LDA+SOC run on SnCu2S3 (Imm2), at p = 6 GPa finished: N(E) within ~0.2 eV of EF = 0.046 states/eV per atom
r2SCAN + SOC run on ZnMgSi2P4 (I-4), positive charge carriers (holes) finished: 900 K Seebeck coefficient when doped to 1e+18 carriers per cubic centimeter = 740 μV/K, 900 K Seebeck coefficient when doped to 1e+19 carriers per cubic centimeter = 542 μV/K, 900 K Seebeck coefficient when doped to 1e+20 carriers per cubic centimeter = 348 μV/K, 900 K Seebeck coefficient when doped to 1e+21 carriers per cubic centimeter = 174 μV/K
r2SCAN meta-GGA run on Ga2InLa2 (Cmmm) finished: density = 6.66 g/cm^3, energy relative to competing phases = 23 meV per atom, cohesive energy of the solid = 3.92 eV/atom, DOS at EF = 0.52 per eV per atom
r2SCAN+U run on Ni0.75Mg0.25PdF6 (R-3), random alloy finished: ⟨dNN(Ni–F)⟩ = 1.99 Å, ⟨dNN(Mg–F)⟩ = 1.99 Å
r2SCAN meta-GGA run on RuYSi (Pnma) finished: phonon cutoff energy = 45 meV
r2SCAN meta-GGA run on Al3MnY2 (R-3m) finished: mean net atomic charge of Y from Bader analysis = 1.42 e, mean net atomic charge of Mn from Bader analysis = -0.70 e, mean net atomic charge of Al from Bader analysis = -0.71 e
r2SCAN meta-GGA run on AgSrO2 (C2/m) finished: density = 6.127 g/cm^3, mean nearest-neighbour distance = 2.172 Å, lattice constant a = 7.231 Å, lattice parameter b = 9.510 Å, unit-cell edge length c = 3.587 Å, lattice parameter β (conventional cell) = 90.76 °
r2SCAN meta-GGA run on Ba2PtSi3 (Fmmm) finished: ρλ along the worst axis = 69.9 ×10⁻¹⁶ Ω m²
r2SCAN meta-GGA run on Fe2MnGa (P4/mmm), (100) surface, ending in FeGa over FeMn finished: workfunction = 4.45 eV
r2SCAN meta-GGA run on ZnTa4Si (P4/mcc) finished: EFG Vzz (Ta) = -9.57 ×10²¹ V/m², EFG asymmetry parameter η at the Ta site = 0.59, magnitude of the Ta quadrupole coupling constant = 734 MHz, Ta NQR frequency ν_NQR (highest line) = 151 MHz, EFG Vzz (Zn) = 2.65 ×10²¹ V/m², EFG asymmetry parameter η at the Zn site = 0.00
r2SCAN meta-GGA run on Pd9Nb2Zr (I4/mmm), (107) surface finished: γ_surf = 2.15 J/m^2
r2SCAN meta-GGA run on Nb2Eu4Na2K2O13 (C2/c) finished: hole effective mass along [010] = 19 m0, effective hole mass along the crystallographic c axis = 35 m0
r2SCAN meta-GGA run on MgRh2Sb (I4/mmm) finished: Re εr at 633 nm wavelength = 3.1, absorptive part ε2 of the complex permittivity for 633 nm light = 15
r2SCAN meta-GGA run on Sn4RhNi2 (R-3m) finished: ε″ (interband, 3 eV) = 16, ε″ (interband, 5 eV) = 8.8
r2SCAN+U+rVV10 run on Sn2MnI6 (P-31m) finished: formation energy per atom = -0.62 eV/atom
PET-MAD-S 1.6 (machine-learned potential) run on ZnGeN2 (R3m) finished: volume = 11.5 Å3/atom; vs experiment: ZnGeN2 (Pna21): volume 11.40 Å³/atom (diffraction)
PBEsol+D3(BJ) run on Mg6Se4TeS (Cm) finished: directionally averaged hole effective mass (harmonic mean) = 0.554 m0, formation energy referenced to the P3m1 phases of Mg3Se2Te and Mg3Se2S = 1.243 meV per atom
r2SCAN meta-GGA run on CuAu6Zn3 (P21/m) finished: Cu 3d partial density of states at the Fermi level per eV per Cu atom = 0.084, Au 5d partial density of states at the Fermi level per eV per Au atom = 0.067, Zn 3d partial density of states at the Fermi level per eV per Zn atom = 0.005
r2SCAN meta-GGA run on Ni2Co (I4/mmm) finished: spectral reflectance R(λ) at 450 nm = 66 %, spectral reflectance R(λ) at 550 nm = 65 %, spectral reflectance R(λ) at 633 nm = 65 %, spectral reflectance R(λ) at 650 nm = 65 %
MACE-MPA-0 (machine-learned potential) run on Mn4WTi5 (P4/mmm), (110) surface, 4.2 Å slab finished: γ_surf = 2.10 J/m^2
r2SCAN meta-GGA run on Pd4Pt5Zn (P4/mmm) finished: ε″ (interband, 0.5 eV) = 115, ε″ (interband, 0.75 eV) = 64, ε″ (interband, 1 eV) = 47, ε″ (interband, 1.25 eV) = 36, ε″ (interband, 1.5 eV) = 29, ε″ (interband, 2 eV) = 20
r2SCAN meta-GGA run on Zr5Hf2Sc2 (C2/m) finished: spectral reflectance R(λ) at 450 nm = 49 %, spectral reflectance R(λ) at 550 nm = 53 %, spectral reflectance R(λ) at 633 nm = 59 %, spectral reflectance R(λ) at 650 nm = 60 %
r2SCAN meta-GGA run on Zr5Ge3 in contact with 6H-SiC (000-1) finished: interfacial energy = 1.92 J/m^2
r2SCAN meta-GGA run on PtRh2La6N (R3) finished: volume = 28.2 Å3/atom
r2SCAN with HSE06 band edges run on two-layer pseudowollastonite (CaSiO3) (C2/c), O vacancy, site 8f at 0.23 0.4 0.39, in the growth that favours it most (remark: further charges may be stable) finished: formation energy (EF = Eg/2) = 1.07 eV
r2SCAN meta-GGA run on UCdPb2O8 (Pmmm) finished: bulk elastic modulus = 132 GPa
DFT-LDA run on GaLiSTe (Cc) (remark: doubtful) finished: electron effective mass = 0.41 m0
r2SCAN+rVV10 run on MnRa2As2 (Ibam) finished: calculated electronic band gap = 0.97 eV
r2SCAN+U shifted to the HSE06 gap run on UCs2Br6Cl (R-3) finished: calculated absorption onset energy minus bandgap = 0.00 eV, direct optical absorption onset E_onset at 10 μm⁻¹ = 1.86 eV, direct contribution to the absorption coefficient at 589 nm = 0.070 per μm, theoretical maximum power conversion efficiency of a 0.5 μm thick solar cell from direct absorption = 23.1 %
r2SCAN with HSE06 band edges run on scheelite-type ZrSiO4, zirconium-on-silicon antisite defect, at the allowed chemical potentials that minimize its formation energy finished: defect formation energy of the +1 charge state for EF at the valence band edge = 0.24 eV, defect formation energy of the 0 charge state for EF at the valence band edge = 0.95 eV, defect formation energy of the -2 charge state for EF at the valence band edge = 13.36 eV
HSE06 hybrid DFT run on ScCuKCl6 (C2) finished: calculated direct band gap = 3.12 eV
r2SCAN with HSE06 band edges run on TaPd3 in contact with Ge (100) (remark: this method failed its lab check) finished: Schottky barrier height for electrons = 0.55 eV, Schottky barrier height for holes = 0.10 eV